DFT results

La₃As₂S in P-3m1, trigonal; PBEsol; cell volume per atom: 27 Å^3/atom
Ta₂CuZn₃ in P6₃/mmc, hexagonal; r2SCAN; cell volume per atom: 14 Å^3/atom
Nb₅GeSb₂ in I4/mcm, tetragonal; r2SCAN+rVV10; cell volume per atom: 18 Å^3/atom
HfCu₂ in P6/mmm, hexagonal, +2.25% biaxial strain in the (0001) plane; r2SCAN; cell volume per atom: 15 Å^3/atom
Sr₆Mn₂TiGe₃O₁₈ in P3m1, trigonal; r2SCAN; cell volume per atom: 11 Å^3/atom
AgNbSiS₄ in P2₁/c, monoclinic; r2SCAN+rVV10; cell volume per atom: 23 Å^3/atom
Ti₄TaNi₅Sn₅ in R3m, rhombohedral; r2SCAN; cell volume per atom: 17 Å^3/atom
Ni15GeSi4 in P4/mmm; r2SCAN; cell volume per atom: 11 Å^3/atom
Mg₈SSe₇ in P3m1, trigonal, -1.5% biaxial strain in the (0001) plane; HSE06; cell volume per atom: 25 Å^3/atom
C₄H₁₁NO₂Te in Pmn2₁, orthorhombic; rVV10; cell volume per atom: 9 Å^3/atom
zirconium ditelluride in Cmc2₁, orthorhombic; r2SCAN+D3(BJ); cell volume per atom: 31 Å^3/atom
LaCu₂Ge₂ in I4/mmm, tetragonal; MACE-MPA-0 (machine-learned potential); cell volume per atom: 18 Å^3/atom
CsBe4As3 in P4/mmm; r2SCAN+D4; cell volume per atom: 19 Å^3/atom
calcium magnesium oxide in P3₁21, trigonal; PBEsol; cell volume per atom: 14 Å^3/atom
Ag₂FeF₈ in P-3m1, trigonal; r2SCAN+U; cell volume per atom: 14 Å^3/atom
platinum diantimonide in Pnnm, orthorhombic; r2SCAN; cell volume per atom: 24 Å^3/atom; vs experiment: PtSb2 (Pa-3): volume = 22.28 Å³/atom (diffraction)
Au3Sn in Pmmn; BEEF-vdW; cell volume per atom: 20 Å^3/atom
Li₃ReO₄ in I-42m, tetragonal, at 5 GPa; HSE06; cell volume per atom: 10 Å^3/atom
Mg₂PdH₄ in Pnma, orthorhombic, no spin; r2SCAN; cell volume per atom: 10 Å^3/atom
olivine lithium nickel phosphate; vdW-DF3-opt2; cell volume per atom: 10 Å^3/atom; vs experiment: volume = 9.81 Å³/atom (diffraction)
Ca2Pd4SnGeSi2 in P4mm, 2 + 2 superlattice; HSE06; cell volume per atom: 19 Å^3/atom
A15 niobium; PBEsol; cell volume per atom: 18 Å^3/atom; vs experiment: Nb (Im-3m): volume = 18.07 Å³/atom (diffraction)
Hf₃Ru₂Ni in P4/mmm, tetragonal; PET-OMat-S (machine-learned potential); cell volume per atom: 17 Å^3/atom
Sr₂InTaO₆ in C2/m, monoclinic; r2SCAN; cell volume per atom: 13 Å^3/atom; vs experiment: volume = 13.61 Å³/atom (diffraction)